{"compound": "NaCuThSe3", "space_group": "Cmcm", "method": "r2SCAN+rVV10", "calculated lowest direct bandgap [eV]": 1.84, "calculated band gap with SOC [eV]": 1.79}
{"compound": "thallium selenate (Tl2SeO4)", "space_group": "Pnma", "method": "HSE", "calculated lowest direct bandgap [eV]": 4.47, "calculated band gap with SOC [eV]": 4.26}
{"compound": "BiZrTaO6", "space_group": "P-31c", "method": "r²SCAN", "calculated lowest direct bandgap [eV]": 3.28, "calculated band gap with SOC [eV]": 2.23}
{"compound": "Bi2ZnZrO6", "space_group": "R3", "method": "HSE", "calculated lowest direct bandgap [eV]": 4.39, "calculated band gap with SOC [eV]": 3.81, "calculated minimum direct band gap with spin-orbit coupling [eV]": 3.94}
{"compound": "AgMn(PO4)2", "space_group": "P-1", "method": "r2SCAN+U", "calculated lowest direct bandgap [eV]": 0.12}
{"compound": "MnPdO4", "space_group": "I41md", "method": "HSE", "calculated lowest direct bandgap [eV]": 1.59, "calculated band gap with SOC [eV]": 1.41}
{"compound": "ruthenium diboride (RuB2)", "space_group": "Pnma", "method": "HSE", "calculated lowest direct bandgap [eV]": 1.03}
{"compound": "RbAg2NbBr8", "space_group": "P-1", "method": "r2SCAN+rVV10", "calculated lowest direct bandgap [eV]": 0.25}
{"compound": "Y3O3S", "space_group": "R-3", "method": "GW (G0W0 from r2SCAN)", "calculated lowest direct bandgap [eV]": 2.18, "VBM quasiparticle weight Z": 0.76, "quasiparticle residue at the bottom of the conduction band": 0.79, "calculated band gap with SOC [eV]": 1.83, "calculated minimum direct band gap with spin-orbit coupling [eV]": 2.18}
{"compound": "Cs4U3Mo3O20", "space_group": "P1", "method": "HSE", "calculated lowest direct bandgap [eV]": 4.24, "calculated band gap with SOC [eV]": 3.76, "mass density [g/cm³]": 5.21, "decomposition energy (negative if stable) [meV per atom]": -4}
{"compound": "alpha-zinc molybdate", "method": "HSE", "calculated lowest direct bandgap [eV]": 5.17, "experiment": "optical gap = 3.96 eV (roughly, as the cut-off of a 2 mm thickness, at an unstated temperature, by optical transmission, on a single crystal)"}
{"compound": "NaBiSn2Br8", "space_group": "P2/m", "method": "HSE", "calculated lowest direct bandgap [eV]": 2.76, "calculated band gap with SOC [eV]": 1.73, "calculated minimum direct band gap with spin-orbit coupling [eV]": 1.99}
{"compound": "Li5NCl2", "space_group": "R-3m", "method": "HSE", "calculated lowest direct bandgap [eV]": 3.17}
{"compound": "GaRhF6", "space_group": "R-3", "method": "HSE", "calculated lowest direct bandgap [eV]": 4.09, "calculated band gap with SOC [eV]": 4.06}
{"compound": "ordered Li2Sr0.5Ca0.5SiO4", "space_group": "Pbcm", "method": "HSE", "calculated lowest direct bandgap [eV]": 6.74, "calculated band gap with SOC [eV]": 6.74}
{"compound": "Sr2ScMoO6", "space_group": "P-1", "method": "HSE", "calculated lowest direct bandgap [eV]": 1.32}
{"compound": "Bi6SeO12", "space_group": "R-3", "method": "HSE", "calculated lowest direct bandgap [eV]": 3.25}
{"compound": "ScSbTe3", "space_group": "Pnma", "method": "HSE", "calculated lowest direct bandgap [eV]": 1.18, "calculated band gap with SOC [eV]": 0.95}
{"compound": "cobalt orthogermanate (Co2GeO4)", "space_group": "R-3m", "method": "GW (G0W0 from r2SCAN)", "calculated lowest direct bandgap [eV]": 2.18, "calculated band gap with SOC [eV]": 2.18, "VBM quasiparticle weight Z": 0.63, "quasiparticle residue at the bottom of the conduction band": 0.65, "experiment": "Co2GeO4 (Fd-3m): band gap = 3.16 eV (diffuse reflectance)"}
{"compound": "V2O5", "space_group": "Cmcm", "method": "GW (G0W0 from r2SCAN)", "calculated lowest direct bandgap [eV]": 4.23, "VBM quasiparticle weight Z": 0.72, "quasiparticle residue at the bottom of the conduction band": 0.71, "experiment": "V2O5 (Pmmn): smallest direct gap = 2.3 eV (powder, diffuse reflectance)"}
{"compound": "C18H15NO4", "space_group": "P-1", "method": "HSE", "calculated lowest direct bandgap [eV]": 2.86, "calculated band gap with SOC [eV]": 2.71}
{"compound": "CdIn4P4Se", "space_group": "R3m", "method": "HSE", "calculated lowest direct bandgap [eV]": 1.25}
{"compound": "InAlTe3", "space_group": "P21/c", "method": "HSE", "calculated lowest direct bandgap [eV]": 1.36, "calculated band gap with SOC [eV]": 1.14, "calculated minimum direct band gap with spin-orbit coupling [eV]": 1.14}
{"compound": "ScMo3O6", "space_group": "Ia-3", "method": "r2SCAN+U", "calculated lowest direct bandgap [eV]": 2.52}